Simulation summary

When CsCuSe [Cmcm, orthorhombic] is calculated with HSE06+D3, the theoretical band gap is 2.7 eV.
When HfTaVTe6 [P3m1, trigonal] is calculated with PBE+D3(BJ), the formation energy is -0.5 eV/atom.
When YTe5 [P4/nmm, tetragonal] is calculated with r²SCAN+rVV10, the formation energy is -0.7 eV/atom.
We ran r²SCAN on YCoAl2 [Cmcm] and found that its density is 4.75 g/cm³, its energy above competing phases is 14 meV/atom, its cohesive energy is 4.50 eV/atom and its states at Fermi level is 0.73 per eV per atom.
As measured, unstrained IrO2 (P42/mnm) has a volume of 10.68 Å³/atom (diffraction). We ran PBEsol on IrO2 [P42/mnm, tetragonal] (-1.2% isotropic strain within the (001) plane) and found that its volume is 10 Å³/atom.
When Mg4Ti4C3O5 [R-3m, rhombohedral] is calculated with r²SCAN, the net magnetic moment is 0.0 μB/atom.
In the lab, AlAs (F-43m) at ambient pressure shows a smallest direct gap of 2.9 eV (300 K). When cubic AlAs (at a pressure of 6 GPa) is calculated with r²SCAN, the theoretical smallest direct gap is 3.232 eV.
We ran r²SCAN on NaVSiO5 [C2/c, monoclinic] and found that its net magnetic moment is 0.0 μB/atom.
We ran r²SCAN+rVV10 on NiCl2 [Fd-3m] and found that its net magnetic moment is 0.7 μB/atom.
In the lab, unstrained La2O3 (Ia-3) shows a volume of 18.62 Å³/atom (diffraction). We ran PET-MAD-S 1.6 (machine-learned potential) on hexagonal La2O3 [P-3m1] (-2.4% uniaxial strain along [0001]) and found that its volume is 16 Å³/atom.
We ran r²SCAN on Li2InGaTe4 [I-4] and found that its density is 4.64 g/cm³, its energy above competing phases is 1 meV/atom and its cohesive energy is 2.95 eV/atom.
We ran r²SCAN on Cr4Se4Cl3F [R3m, rhombohedral] and found that its largest atomic moment is 2.96 μB, its magnetisation is 0.00 T and its lead of parallel spins over the best other order is -2 meV per magnetic atom.